Simulation summary

| Compound | Space group | Case | measured | Theory | Remark | Result |
|---|---|---|---|---|---|---|
| B4 MgSe | - | point defect Al_Mg, in the growth that favours it most | - | r²SCAN+rVV10 with HSE06 band edges | further charges may be stable | formation energy (charge +1, Fermi level at VBM) -2.13 eV; formation energy (charge -1, Fermi level at VBM) 5.14 eV |
| orthorhombic HgBe2Te3 | Imm2 | - | - | r²SCAN+rVV10 | - | ρ_calc 6.45 g cm⁻³; energy relative to competing phases 24 meV per atom; E_coh 3.01 eV atom⁻¹ |
| zinc-blende CdSe | F-43m | - | - | DFT (r2SCAN) | - | elastic stiffness constant C44 22.6 GPa; elastic stiffness constant C66 22.6 GPa |
| tetragonal Sc4RuGa | P4/mmm | - | - | DFT (r2SCAN) | - | magnetic moment 0.00 μB/atom |
| cubic K4PaPu3O12 | Im-3m | - | - | r²SCAN+U | - | energy above hull (E_hull) 21 meV per atom; ρ_calc 6.91 g cm⁻³ |
| triclinic C22H16Cd2N6O8 | P-1 | - | - | r²SCAN+rVV10 | - | energy above hull (E_hull) 211 meV per atom; E_coh 5.15 eV atom⁻¹; ρ_calc 2.14 g cm⁻³ |
| rhombohedral Y4Zn2GaAl | R-3m | - | - | DFT (r2SCAN) | - | theoretical Eg 0.00 eV |
| Na2WF6 | P42/mnm | - | - | r²SCAN+U | - | W spin moment magnitude (with SOC) 0.90 Bohr magnetons; net spin magnetic moment including spin–orbit interaction 1.94 μB per formula unit |
| In4GaPSb4 | R3m | - | - | hybrid DFT (HSE06) | - | E_form -0.21 eV atom⁻¹ |
| a-Ta2O5–WO3–GeO2 (37.9 mol% Ta2O5, 46.9 mol% WO3, 15.2 mol% GeO2) | - | - | - | DFT (r2SCAN) | a learned potential made the glass | total dielectric constant (electronic + ionic) 11.450 |
| SnNb2O6 | C2/c | holes | - | r²SCAN + spin-orbit coupling | - | Seebeck coefficient S at T = 600 K and doping concentration 1e+18 cm⁻³ 635 uV/K; Seebeck coefficient S at T = 600 K and doping concentration 1e+19 cm⁻³ 437 uV/K; Seebeck coefficient S at T = 600 K and doping concentration 1e+20 cm⁻³ 242 uV/K; Seebeck coefficient S at T = 600 K and doping concentration 1e+21 cm⁻³ 76 uV/K |
| delafossite PtCoO2 (11-20) deposited on hexagonal SrAgP (10-10), coincidence cell 2 | - | - | - | r²SCAN+rVV10 | this method failed a lab check: work of separation | work per unit area to separate the interface into two free surfaces 1.37 J/m2 |
| Fm-3m Au(111) on R-3 MgTiO3(0001) | - | - | - | r²SCAN+rVV10 with HSE06 band edges | this method failed a lab check: a barrier's change between two metals on one substrate | electron Schottky barrier 2.75 eV; hole Schottky barrier 2.52 eV |
| Cd2SeS | P-4m2 | - | - | AFQMC on the volume (with the RPA's size correction) | - | AFQMC equilibrium volume 26.54 Å^3/atom; relative change in cell volume on going from DFT to auxiliary-field QMC -1.9 %; B0 (AFQMC) 60 GPa |
| tetragonal NiAg4 | I4/mmm | - | - | PET-OMat-S (machine-learned potential) | - | bulk modulus K 100 GPa |
| Zr4C3S | Cmmm | - | - | SevenNet-0 (machine-learned potential) | - | mean atomic volume 14.2 Å^3/atom |
| orthorhombic CaGa2O4 | Pna2_1 | point defect Mg_Ga, site 4a at 0.15 0.24 0.35 | - | r²SCAN with HSE06 band edges | - | unpaired-electron count n_unp at a net charge of +2 1; unpaired-electron count n_unp at a net charge of 0 1; unpaired-electron count n_unp at a net charge of -1 0.00 |
| orthorhombic CuAs4S3Cl | Pbcm | - | - | r²SCAN+rVV10 | - | energy above hull (E_hull) 14 meV per atom; E_coh 3.27 eV atom⁻¹; ρ_calc 3.81 g cm⁻³ |
| cubic Be3Mn4Ge3O12S | P-43n | - | - | hybrid DFT (HSE06) | - | theoretical Eg 4.08 eV |
| orthorhombic KMnO4 | Pnma | - | quadrupole coupling 1.95 MHz (for Mn, for ⁵⁵Mn, at 153 K, by nuclear magnetic resonance, on a powder) | DFT (r2SCAN) | - | Mn NQCC (absolute value) 2.68 MHz; highest Mn NQR frequency 0.803 MHz |
| Pd8AgZn2 | - | (010)-oriented film, about 10 Å thick (on the ordered crystal's own axes) | - | DFT-PBEsol | - | vacuum work function 4.99 eV |
| Lu2S3 | Fddd | - | - | DFT (r2SCAN) | - | E_form -2.33 eV atom⁻¹ |
| tetragonal Mn2Co5GeB2 | P4/mbm | - | - | DFT (r2SCAN) | - | mean net atomic charge of Mn from Bader analysis 0.82 e; mean net atomic charge of Co from Bader analysis -0.16 e; mean net atomic charge of Ge from Bader analysis 0.01 e; mean net atomic charge of B from Bader analysis -0.41 e |
| Y5C2I9 | P21/c | - | - | r²SCAN+rVV10 | - | theoretical lowest direct bandgap including spin-orbit interaction 0.72 eV |